PtFe6Ni7 (P4/mmm), P = 6 GPa; r2SCAN; magnetic moment 1.6 μB/atom
MnFe6Co2 (C2/m); r2SCAN; magnetic moment 2.6 μB/atom
CsVSe2 (C2/c), (001) surface, 10.6 Å film; vdW-DF-cx; magnetic moment 0.5 μB/atom
Ca3RuInP4 (Cm); r2SCAN; magnetic moment 0.0 μB/atom
Li3LaCe2S6 (C2/m); r2SCAN; magnetic moment 0.2 μB/atom
AgZn2GaTe4 (I-42m); r2SCAN; magnetic moment 0.0 μB/atom
Mg2ScSe3 (C2/m); r2SCAN; magnetic moment 0.0 μB/atom
SrTa3O6 (Immm); r2SCAN; magnetic moment 0.0 μB/atom
ordered BeTe0.5Se0.5 (I-42d); HSE06+D3; magnetic moment 0.0 μB/atom
Mn2HgC (R-3m), magnetic moments in a 120° spiral; PBEsol; magnetic moment 0.0 μB/atom
Pa2UTa3C6 (P63/mcm); r2SCAN; magnetic moment 0.1 μB/atom
Tl2AgCrS4 (C2/c); r2SCAN+rVV10; magnetic moment 0.1 μB/atom
Zr5Fe4Ir (P4/mmm); r2SCAN; magnetic moment 0.3 μB/atom
Co2TiSi (Fm-3m); revTPSS; magnetic moment 0.5 μB/atom [experimental value: saturation moment per atom = 0.4725 μB (polycrystal, 2 K, SQUID-VSM saturation magnetization)]
CsCdMnCl5 (C2/c); r2SCAN+U+rVV10; magnetic moment 0.0 μB/atom
V2SnO6 (P-31m), spins ferromagnetic; PBEsol; magnetic moment 0.2 μB/atom
Ni3SiO5 (R-3m); r2SCAN+U (remark: the magnetic order is undecided); magnetic moment 0.2 μB/atom
MnCo2Ir (P4/nmm); r2SCAN; magnetic moment 1.5 μB/atom
potassium iodate (KIO3) (R3c); r2SCAN; magnetic moment 0.0 μB/atom
HfFe4Ge2(100) (P42/mnm), t_film = 10.4 Å; HSE12s; magnetic moment 1.7 μB/atom
MgHf4O9 (C2/m); r2SCAN; magnetic moment 0.0 μB/atom
TaMn2Al5 (I4/mmm); r2SCAN; magnetic moment 0.6 μB/atom
Lu16Zr15PO55N (Pm); r2SCAN; magnetic moment 0.0 μB/atom
Sc4MnGe8 (Pmm2); r2SCAN; magnetic moment 0.0 μB/atom
zircon-type yttrium chromate(V); r2SCAN; magnetic moment 0.2 μB/atom
FePtPdNi (I-4m2); SOGGA; magnetic moment 1.1 μB/atom
MgS (F-43m); HSE06+D3; magnetic moment 0.0 μB/atom
Pd2HgPb (Fm-3m); r2SCAN+rVV10; magnetic moment 0.0 μB/atom
Ti3VCrN5 (R3m), -1% isotropic strain within the (0001) plane; r2SCAN; magnetic moment 0.3 μB/atom
RbCaScS3 (P21/m); r2SCAN+rVV10; magnetic moment 0.0 μB/atom
WCoPt2 (I4/mmm); revTPSS; magnetic moment 0.0 μB/atom
TlPu(SO4)2 (C2/m); r2SCAN; magnetic moment 0.4 μB/atom